Within revPBE+D3(BJ), Si substituting for B in a sheet of BN (25% Si) (remark: doubtful) is found to have an electron affinity of 3.5 eV.
cubic lithium sulfide was studied in PBE, where its energy of formation equals -1.4 eV/atom. When it is measured, the formation enthalpy is -441.4 kJ/mol, or -1.525 eV/atom (298 K).
Within r²SCAN, Cs2PtCl5 in P4/mmm is found to have an energy of formation of -1.6 eV/atom.
Li2MgSiO4 (lithium magnesium orthosilicate) in Pmn21 was studied in r²SCAN, where its density equals 2.68 g/cm³, its energy above competing phases equals -21 meV/atom and its cohesive energy equals 5.43 eV/atom.
Within r²SCAN with spin-orbit coupling, PdSbI in P213 is found to have a mean spin splitting at the Fermi level in r2SCAN of 45 meV.
Within PET-OMAD-S (machine-learned potential), MgCdHgS3 in P3m1 (remark: doubtful) is found to have a mean lattice thermal conductivity at 300 K of 2.765 W/(m K), a lattice thermal conductivity across the c axis at 300 K of 3.586 W/(m K), a lattice thermal conductivity along the c axis at 300 K of 1.122 W/(m K) and a mean lattice thermal conductivity at 300 K with a single isotope of each element of 2.816 W/(m K).
Within HSE06, Ra4SrUO8 in P1 is found to have a calculated band gap of 3.4 eV.
Within GLLB-SC, iron pyrite (FeS2) (under 20 GPa) is found to have a mean electron mass of 0.38 m_e.
Within r²SCAN, NaSrErF6 in P3 is found to have a density of 5.66 g/cm³ and an energy above competing phases of 5 meV/atom.
Within GW (G₀W₀@PBE), wurtzite AlN in P63mc (at 20 GPa) is found to have a calculated band gap of 6.6 eV. Measurements on AlN (wurtzite, P63mc) at ambient pressure find a band gap of 6.23 eV.
Sc2RuB6 in Cmmm was studied in PBE, where its shear modulus equals 194 GPa and its Young's modulus equals 450 GPa.
Within rSCAN, TaRuRhAl in P4mm is found to have a density of states within about 0.2 eV of the Fermi level of 0.561 states/eV per atom and a mean Fermi velocity of 4.523 10⁵ m/s.
Within PET-OMat-S (machine-learned potential), ordered Li2Se0.5S0.5 in R-3m (superlattice, 2/2 stacking) is found to have a volume of 17 Å³/atom.
Within r²SCAN+rVV10, NiSc2RuTe2 in I-42d is found to have a density-of-states mass of the electrons of 1.41 mₑ, an electron mass in the lightest direction of 0.75 mₑ, an electron mass in the heaviest direction of 1.57 mₑ, an electrons' distance to the next band at their edge of 0.12 eV, a density-of-states mass of the holes of 0.47 mₑ and a hole mass in the lightest direction of 0.41 mₑ.
NiAs-type magnesium telluride was studied in HSE06, where its net moment equals 0.0 μB/atom.
Within PET-OMAD-S (machine-learned potential), InBP2 in P3m1 (on the lattice of GaBP2) (remark: without LO-TO splitting) is found to have a top optical phonon of 808 cm-1.